HSE06 run on cubic La2O3 (Ia-3), O 1s core level finished: binding energy with respect to the top of the valence band = 525.78 eV
r2SCAN + SOC run on ErPdP (#62) (remark: The undoped crystal's own electrons and holes change the coefficient by 10 μV/K or more up to 10¹⁹ per cm³ at 300 K, up to 10²⁰ at 600 K and up to 10²⁰ at 900 K, and the second set's often at heavier doping and lower temperature too. Those values, of which some even have their sign reversed, hang on the overlap, and on giving electrons and holes the same relaxation time. r2SCAN can close a real gap. In the DFT code and without spin-orbit coupling, HSE06 gives these bands no gap) finished: intrinsic electrical conductivity in the a direction divided by the relaxation time at 300 K = 1.3 ×10¹⁸ per Ω m s, intrinsic electrical conductivity in the a direction divided by the relaxation time at 600 K = 3.4 ×10¹⁸ per Ω m s, intrinsic electrical conductivity in the a direction divided by the relaxation time at 900 K = 5.6 ×10¹⁸ per Ω m s, intrinsic b-axis conductivity normalised by the relaxation time τ at 300 K = 7.8 ×10¹⁸ per Ω m s, intrinsic b-axis conductivity normalised by the relaxation time τ at 600 K = 17 ×10¹⁸ per Ω m s, intrinsic b-axis conductivity normalised by the relaxation time τ at 900 K = 26 ×10¹⁸ per Ω m s
r²SCAN run on ScRh6P4 (P-6), dilute Mn solute (remark: it replaces Rh) finished: E_sol at the solubility limit = 0.02 eV, volume difference relative to the pure host = -0.4 Å³ per solute atom, μ_solute = 3.4 Bohr magnetons
r²SCAN run on Pt8InAl2 (#12) finished: C_abs/V of a small sphere in water (400–700 nm) = 17 μm²/μm³, C_abs/V of a small sphere in water (700–1350 nm) = 4.1 μm²/μm³
r²SCAN run on La2MgNbO6 (#14) finished: highest phonon frequency ω_max = 687 cm^-1, phonon band center = 310 cm^-1, ΘD from the first moment of the phonon DOS = 595 K, largest gap in the vibrational density of states (VDOS) = 43 cm^-1, E_ZPE = 57.7 meV/atom, isochoric specific heat capacity (298 K) = 0.412 J g⁻¹ K⁻¹
PET-OMAD-S (machine-learned potential) run on wurtzite InSb (P63mc), -4.5% biaxial strain in the (0001) plane finished: average volume per atom = 32 Å³ per atom; vs observed: unstrained InSb (F-43m): volume 34.12 Å³/atom (diffraction)
r²SCAN run on VFe4AlSi2 (R-3m) finished: formation energy = -0.4 eV atom⁻¹
LDA run on B1 ScSe, -2% biaxial strain in the (001) plane finished: frequency of the lowest Γ-point optical mode (negative values denote imaginary frequencies) = 245.4 cm^-1
r2SCAN+U run on K2Li2NpO4 (#12) finished: average Bader charge of K = 0.82 e, average Bader charge of Li = 0.87 e, average Bader charge of Np = 2.38 e, average Bader charge of O = -1.44 e
HSE06 run on tetradymite (Bi2Te2S) (#166), (0001) facet, outermost layer Te, subsurface Bi, from the bulk band edges finished: surface ionization potential = 5.3 eV
r2SCAN with HSE06 band edges run on Cu2GaAlSe4 (I-42m), Cu on Ga's site, in the growth that favours it most (remark: further charges may be stable) finished: defect formation energy of the -1 charge state for EF at the valence band edge = 0.78 eV, defect formation energy of the -2 charge state for EF at the valence band edge = 1.91 eV
r²SCAN run on Mg3MoO6 (R-3) finished: net spin moment = 0.0 Bohr magnetons per atom
r²SCAN run on ScCrMnC2 (C2/m) finished: average Bader charge of Sc = 1.65 e, average Bader charge of Cr = 0.98 e, average Bader charge of Mn = 0.73 e, average Bader charge of C = -1.68 e
r²SCAN run on ordered Mg2.5Zn0.5Rh2 (#123) finished: formation energy = -0.4 eV atom⁻¹
HSE06 run on CsNp2O7 (#10) finished: largest sphere-integrated Np moment magnitude = 0.85 Bohr magnetons
r2SCAN+rVV10 run on Tl3TmY2S6 (#12) finished: number of 6s electrons per thallium atom in filled states = 1.9, VBM-referenced center of mass of the occupied Tl 6s partial DOS = -4.62 eV, number of 6p electrons per thallium atom in filled states = 0.9, number of 5d electrons per thulium atom in filled states = 1.8, number of 4d electrons per yttrium atom in filled states = 1.7, number of 3p electrons per sulfur atom in filled states = 4.7
r²SCAN run on Pt3InGa2 (#11) finished: unscreened plasma energy of the conduction electrons = 5.29 eV, minimum unscreened ħω_p over polarizations = 3.79 eV, lowest volume plasmon energy Ep = 13.77 eV, quasi-static Q_LSPR (−ε1/ε2) at 633 nm = 0.02, αs (opaque sample) = 41 %, visible light transmittance of a 10 nm film = 27 %
r2SCAN + SOC run on alpha-BaCu2S2 finished: intrinsic electrical conductivity in the a direction divided by the relaxation time at 900 K = 0.0012 ×10¹⁸ per Ω m s, intrinsic b-axis conductivity normalised by the relaxation time τ at 900 K = 0.0055 ×10¹⁸ per Ω m s, intrinsic electrical conductivity in the c direction divided by the relaxation time at 900 K = 0.00090 ×10¹⁸ per Ω m s
r²SCAN run on Mg2Ag2Ga3 (#12) finished: Im ε_inter at ħω = 0.5 eV = 68, Im ε_inter at ħω = 0.75 eV = 57, Im ε_inter at ħω = 1 eV = 47, Im ε_inter at ħω = 1.25 eV = 33, Im ε_inter at ħω = 1.5 eV = 32, Im ε_inter at ħω = 2 eV = 25
r²SCAN run on marcasite LiO2, at 300 K finished: third-order anharmonic force in classically sampled thermal configurations as a percent of the harmonic force = 22, four-phonon scattering as a percentage of all scattering of heat-carrying phonons = 15, percentage of lattice thermal conductivity from wave-like tunnelling = 7
r2SCAN+rVV10 run on Ca3CdO4 (#65) finished: net spin moment = 0.0 Bohr magnetons per atom
r²SCAN run on RbCaCoH6 (#216) finished: formation energy = -0.4 eV atom⁻¹
r²SCAN run on Sr2CoSbN (#123) finished: relative change in magnetic moment per unit volumetric strain, (dM/M)/(dV/V) = 0.22, B = 58.5 GPa
r2SCAN + SOC run on CuMnTeS (#160) finished: Cu orbital magnetic moment (spin quantization axis along b) = 0.005 Bohr magnetons
r²SCAN run on A15 Mo3Ga, neutral Mo monovacancy (V_Mo), Mo-rich finished: formation energy of the unrelaxed defect = 3.31 eV, Δμ_tot = 0.0 Bohr magnetons
RPBE run on SnRuTe (#14) finished: DFT-RPBE adsorption energy E_ads of H = -0.45 eV
r²SCAN run on NbNiRhIr (#47) finished: unscreened plasma energy of the conduction electrons = 4.32 eV, minimum unscreened ħω_p over polarizations = 3.88 eV, lowest volume plasmon energy Ep = 9.26 eV, αs (opaque sample) = 37 %, visible light transmittance of a 10 nm film = 8 %, hyperbolic window width = 0.00 eV
N12 run on BaMgAgGa (#160), +3.6% uniaxial strain along [0001] finished: density of states within about 0.2 eV of the Fermi energy = 0.724 states/eV per atom, average band velocity magnitude at EF = 3.637 10⁵ m/s, uniaxial normal stress (compression negative) = 1.470 GPa
r²SCAN run on Ti4FeNi (#123) finished: density of states within about 0.2 eV of the Fermi energy = 0.825 states/eV per atom
MS2 run on Ge2SnTe4 (#12) (remark: doubtful: it includes the strain energy of another functional's geometry) finished: formation energy = -0.1 eV atom⁻¹
r²SCAN run on Sr2ZnRuO5 (#36) finished: ratio of bulk to shear moduli (K/G) = 1.86, P-wave velocity VP = 5.22 km s⁻¹, shear wave velocity = 2.92 km s⁻¹, Debye sound velocity vD = 3.25 km s⁻¹, Debye characteristic temperature = 411 K, minimum lattice thermal conductivity = 1.1 W/mK
DSH run on Ba2BO3Br (#150) finished: calculated band gap = 6.2 eV